Computed values

Bi2Hg3S2Cl8 (C2/m) was studied in revTPSS, where its computed direct band gap equals 3.13 eV. Experimentally, it has a band gap of 3.26 eV (optical measurement). α-argentic fluoride (#61) was studied in GW (G₀W₀@r2SCAN), where its computed direct band gap equals 1.95 eV, its QP renormalization factor Z_VBM equals 0.63 and its QP weight at the CBM equals 0.61. Experiment gives it a band gap of 2.2 eV (alpha-AgF2, ceramic, spectroscopic ellipsometry). Cs2GeP4O13 (#2) was studied in HSE06, where its computed direct band gap equals 6.55 eV and its computed band gap including spin-orbit coupling equals 6.53 eV. CuIn2GeO6 (#62) was studied in r²SCAN, where its computed direct band gap equals 1.44 eV. CuScOS (#166) was studied in HSE06, where its computed direct band gap equals 2.66 eV and its computed band gap including spin-orbit coupling equals 2.30 eV. Within HSE06, C9H11NO4S (#4) is found to have a computed direct band gap of 5.26 eV and a computed band gap including spin-orbit coupling of 5.16 eV. PtGeS (#29) was studied in GW (G₀W₀@r2SCAN), where its computed direct band gap equals 2.02 eV, its QP renormalization factor Z_VBM equals 0.78, its QP weight at the CBM equals 0.78 and its computed direct band gap with SOC equals 1.99 eV. SrBi2O6 (#162) was studied in r2SCAN0, where its computed direct band gap equals 4.17 eV. Within HSE06, TlPuS2 (#166) is found to have a computed direct band gap of 2.63 eV. Within r2SCAN+rVV10, K3TlPa2Te6 (#12) is found to have a computed direct band gap of 0.73 eV and a computed band gap including spin-orbit coupling of 0.56 eV. Within HSE06, Na2PrErTe4 (#10) (remark: 4f levels left out) is found to have a computed direct band gap of 1.72 eV, a computed band gap including spin-orbit coupling of 1.43 eV and a computed direct band gap with SOC of 1.43 eV. Within r²SCAN, Li4PdSnO6 (#5) is found to have a computed direct band gap of 2.40 eV and a computed band gap including spin-orbit coupling of 2.29 eV. MnPF (#2) was studied in r²SCAN, where its computed direct band gap equals 0.69 eV. Within HSE06, RbHClF (#46) is found to have a computed direct band gap of 6.41 eV and a computed band gap including spin-orbit coupling of 6.40 eV. Ag2CdSiTeS3 (Cm) was studied in HSE06, where its computed direct band gap equals 1.71 eV, its computed band gap including spin-orbit coupling equals 1.49 eV and its computed direct band gap with SOC equals 1.68 eV. Within HSE06, HgGa4As4Se (#160) is found to have a computed direct band gap of 0.99 eV, a computed band gap including spin-orbit coupling of 0.86 eV and a computed direct band gap with SOC of 0.86 eV. NdSc(BO3)2 (#148) was studied in HSE06 (remark: 4f levels left out), where its computed direct band gap equals 6.46 eV. NiFeCl6 (#12) was studied in r2SCAN+U+rVV10, where its computed direct band gap equals 0.81 eV. CsPaCl14 (#1) was studied in r2SCAN+rVV10, where its computed direct band gap equals 1.79 eV and its computed band gap including spin-orbit coupling equals 1.76 eV. orthorhombic gadolinium scandium oxide was studied in HSEsol, where its computed direct band gap equals 6.21 eV. Within HSE06, KNaTa2O6 (#160) is found to have a computed direct band gap of 3.75 eV and a computed band gap including spin-orbit coupling of 3.62 eV. Within HSE06, disodium carbonate (#194) is found to have a computed direct band gap of 5.22 eV. Sr2PtRhO6 (#12) was studied in HSE06, where its computed direct band gap equals 1.37 eV. Within HSE06, Ba2Ag2Se3 (#12) is found to have a computed direct band gap of 2.05 eV and a computed band gap including spin-orbit coupling of 2.01 eV. Within HSE06, ZnSc2S4 thiospinel is found to have a computed direct band gap of 1.54 eV. As measured, ZnSc2S4 (Fd-3m) has an optical gap of 2.1 eV (at 300 K, by optical measurement). Within HSE06, K2TlNpCl6 (#14) is found to have a computed direct band gap of 3.73 eV. Within HSE06, NaSr2IO6 (#14) is found to have a computed direct band gap of 4.84 eV, a computed band gap including spin-orbit coupling of 4.74 eV and a computed direct band gap with SOC of 4.84 eV. Within HSE06, SrCuBe2F8 (#12) is found to have a computed direct band gap of 4.82 eV. Ni5V2O8(OH)4 (#12) was studied in r2SCAN+U, where its computed direct band gap equals 2.80 eV. Within HSE06, Cs2RbMnO4 (#44) is found to have a computed direct band gap of 3.75 eV. Within HSE06, InTaSe4 (C2/m) is found to have a computed direct band gap of 0.34 eV, a computed band gap including spin-orbit coupling of 0.15 eV and a computed direct band gap with SOC of 0.23 eV. Within HSE06, NaFeIn2F6 (#225) is found to have a computed direct band gap of 2.95 eV.